Compound; Symmetry; System; Theory; Remark; Theoretical energy band gap [eV]; measured
GaTaO4; F-43m; -; r2SCANh+SOC; -; 6.26; GaTaO4 (P2/c): band gap 4.61 eV (powder, diffuse reflectance)
CuNi₉O₁₀; No. 2; -; r2SCAN+U; -; 1.32; -
Ni₄SnSb; No. 99; -; DFT (LDA); -; 0.00; -
silver metaniobate (AgNbO₃); No. 57; -; revTPSS; -; 1.62; band gap 2.8 eV (polycrystal, UV-vis absorption)
Na2RuO3; C2/c; -; hybrid DFT (HSE06); -; 2.14; -
HfSn3S3Se5; P3m1; +1% uniaxial strain along [11-20]; HSEsol; -; 1.04; -
scandium orthoaluminate (ScAlO₃); No. 148; -; hybrid DFT (HSE06); -; 6.34; -
BaTiN₂; No. 129; -; hybrid DFT (HSE06); -; 1.80; -
CaCu₄Si₃; No. 123; -; DFT (r2SCAN); -; 0.00; -
NiRh₅Pt₄; No. 123; -; DFT (r2SCAN); -; 0.00; -
Y₂Fe₅Si₄; No. 69; -; hybrid DFT (HSE06); -; 0.00; -
TiRh₂; -; thin film exposing the (010) face, about 8 Å thick, with Ir for the outermost Rh; DFT (PBEsol); -; 0.00; -
MgZn2SeTe2; Imm2; -; DD-RSH-CAM; -; 2.94; -
nickel titanium trioxide (NiTiO₃); No. 155; -; hybrid DFT (HSE06); not the ground state; 3.00; -
In₄Al₃As₂P₅; No. 160; -; OFR2; -; 0.81; -
Sr₂ScSbO₆; No. 87; -; hybrid DFT (HSE06); -; 5.65; -